Calculated properties

| Formula | Space group | System | observed | Method | Remark | Result |
|---|---|---|---|---|---|---|
| HfZr<sub>5</sub> | P6/mmm | - | - | PBEsol + spin-orbit coupling | - | λ 0.47; percentage of the electron-phonon coupling constant λ from the three lowest branches 21 %; superconducting critical temperature T<sub>c</sub> 0.78 K; T<sub>c</sub> (anisotropic) 0.72 K; superconducting transition temperature from the McMillan formula 0.88 K; superconducting transition temperature from the Allen–Dynes formula 0.89 K |
| SrZr(PO4)2 | P-1 | - | - | r²SCAN | - | formation energy -3.1 eV atom⁻¹ |
| rock-salt yttrium nitride | - | Y diffusing interstitially, ion charge: 3, path: the easiest | - | r²SCAN on a learned potential's paths | - | migration energy 1.25 eV |
| Al<sub>2</sub>AsSbO<sub>8</sub> | Cmmm | - | - | LDA | - | compression modulus 234 GPa |
| Ti3P2 | Pnma | - | - | r²SCAN | - | Ti 3d partial density of states at the Fermi level per eV per Ti atom 0.76; P 3p partial density of states at the Fermi level per eV per P atom 0.058 |
| (H3O)LiSO4 | Pna21 | - | - | r²SCAN | - | average Bader volume of Li 3.2 Å³; average Bader volume of H 1.3 Å³; average Bader volume of S 3.5 Å³; average Bader volume of O 17.2 Å³ |
| BaPdTe | I4<sub>1</sub>md | - | - | r²SCAN + spin-orbit coupling | The undoped crystal's own electrons and holes change the coefficient by 10 μV/K or more up to 10¹⁸ per cm³ at 600 K and up to 10¹⁹ at 900 K, and the second set's often at heavier doping and lower temperature too. Those values hang on the gap, and on giving electrons and holes the same relaxation time. r2SCAN usually makes a gap too narrow. HSE06 gives these bands a gap of 1.08 eV | thermopower S (undoped, T = 600 K) 222 μV/K; thermopower S (undoped, T = 900 K) 155 μV/K |
| Ag2CdSnS4 | Pmn21 | - | - | r²SCAN+rVV10 | - | total-energy difference E(nonpolar reference) − E(polar) 111 meV atom⁻¹ |
| C<sub>12</sub>H<sub>14</sub>Cl<sub>4</sub>CuF<sub>2</sub>N<sub>2</sub> | P2<sub>1</sub>/c | - | - | r²SCAN+rVV10 | - | magnetic polarization J 0.031 T |
| YSbF<sub>8</sub> | P2<sub>1</sub>/m | - | - | r²SCAN shifted to the HSE06 gap | - | refractive index in the long-wavelength limit 1.49; ion-clamped dielectric constant 2.22; index of refraction at 589 nm 1.50; long-wavelength Δn 0.030; birefringence at a wavelength of 589 nm 0.031; Abbe number V<sub>d</sub> 82 |
| Sc5TiPd6 | Immm | - | - | r²SCAN | - | wavelength of the reflectance dip 450 nm; reflectance at the dip 25 % |
| Sc<sub>3</sub>AgO | Cmcm | - | - | r²SCAN | - | Fermi-level density of states 0.82 per eV per atom |
| KMnBr<sub>3</sub> | Pnma | - | density 3.85 g/cm³ (NH4CdCl3 type, powder, 298 K, pycnometry) | r²SCAN+U+rVV10 | - | crystallographic density D<sub>x</sub> 3.95 g cm⁻³; energy relative to competing phases -18 meV atom⁻¹ |
| niobium oxytrifluoride | P-42<sub>1</sub>m | - | - | r²SCAN+rVV10 | - | mean atomic volume 13 Å^3/atom |
| Gd<sub>0.5</sub>Ca<sub>0.5</sub>TiO<sub>3</sub> | Pnma | random-alloy phase | - | r²SCAN+U | - | mean atomic volume 12 Å^3/atom |
| Nd3Rh3Si | Cmcm | (010) surface | - | r²SCAN | - | vacuum work function 2.4 eV |
| Ca₂CdWO₆ (calcium cadmium tungsten oxide) | I4/m | P = 6 GPa | - | LDA | - | calculated energy band gap 2.5 eV |
| phenakite (beryllium silicate) | - | - | C33 391 GPa (phenacite, single crystal, 298 K), C44 91.4 GPa (phenacite, single crystal, 298 K) | vdW-DF3-opt2 | - | elastic tensor component C<sub>33</sub> 383 GPa; elastic tensor component C<sub>44</sub> 84.1 GPa; elastic tensor component C<sub>66</sub> 88.8 GPa |
| bertrandite Be<sub>4</sub>Si<sub>2</sub>O<sub>7</sub>(OH)<sub>2</sub> | - | conduction electrons | - | HSE06 + spin-orbit coupling | - | maximum PF/τ at room temperature 3.0 ×10¹⁰ W/(m K² s); maximum PF/τ at 600 K 8.3 ×10¹⁰ W/(m K² s); maximum PF/τ at 900 K 15 ×10¹⁰ W/(m K² s) |
| Rb<sub>2</sub>NaAl<sub>6</sub>F<sub>21</sub> | C2 | - | volume 13.17 Å³/atom (diffraction) | r²SCAN | - | mean atomic volume 13 Å^3/atom |
| ordered Ta<sub>0.5</sub>Nb<sub>0.5</sub>Au | Cmm2 | - | - | r²SCAN | - | nearest-neighbour Ta–Au distance 2.82 Å; nearest-neighbour Nb–Au distance 2.85 Å |
| Ho(OH)<sub>2</sub>Cl | P2<sub>1</sub>/m | - | - | r²SCAN+rVV10 | - | Ho phonon band center 131 1/cm; O phonon band center 440 1/cm; H phonon band center 1642 1/cm; Cl phonon band center 169 1/cm |
| Pb<sub>2</sub>EuSbO<sub>6</sub> | R-3 | - | - | r²SCAN | - | nearest-neighbour Sb–O distance 2.00 Å; nearest-neighbour Eu–O distance 2.31 Å; nearest-neighbour Pb–O distance 2.60 Å |
| Ta<sub>2</sub>Co | I4/mcm | - | - | r²SCAN | - | average Bader volume of Ta 15.9 Å³; average Bader volume of Co 14.2 Å³ |
| LiZr<sub>2</sub>Ir<sub>2</sub>CuSn<sub>2</sub> | R3m | temperature: 600, bands: hse06, carriers: holes, doping: 19 | - | strained cells' levels (r²SCAN, without spin-orbit coupling) | - | hole deformation potential Ξ<sub>h</sub> 1.5 eV |
| indium antimonide | Cmcm | - | InSb (F-43m): volume 33.98 Å³/atom (diffraction) | PBEsol | - | mean atomic volume 27 Å^3/atom |
| Cs<sub>3</sub>Ca<sub>2</sub>InCl<sub>9</sub> | P-3m1 | - | - | r²SCAN+rVV10 | - | electron DOS effective mass 5.7 m_e; N<sub>C</sub> (300 K) 3.4e+20 per cm³; separation between the lowest conduction band and the next one of the same spin 2.74 eV; effective hole mass 8.7 m_e; hole density-of-states effective mass 6.2 m_e; valence band effective density of states N<sub>v</sub> at room temperature 3.9e+20 per cm³ |
| Ca<sub>2</sub>HfO<sub>4</sub> | Pbam | V<sub>Ca</sub> | - | r²SCAN with HSE06 band edges | - | (2+/+) CTL above the VBM 0.57 eV; (2+/+) CTL below the CBM 4.89 eV; (-/2-) CTL above the VBM 1.25 eV; (-/2-) CTL below the CBM 4.22 eV |
| Li2CaPaS4 | I-4m2 | - | - | r²SCAN | - | cohesive energy of the solid 4.81 eV atom⁻¹; crystallographic density D<sub>x</sub> 4.01 g cm⁻³; formation energy with SOC -1.879 eV atom⁻¹ |
| Li<sub>5</sub>Cu<sub>3</sub>O<sub>6</sub> | P1 | - | - | r²SCAN | - | mean atomic volume 10 Å^3/atom |
| CaBeOsO<sub>5</sub> | C2/c | - | - | r²SCAN | - | magnetic moment 0.0 μB per atom |
| LaPtAl<sub>6</sub> | P4/mmm | - | - | r²SCAN | - | Al 3p orbital occupancy per atom 2.1; band center ε_3p − E<sub>F</sub> of occupied Al states -3.44 eV |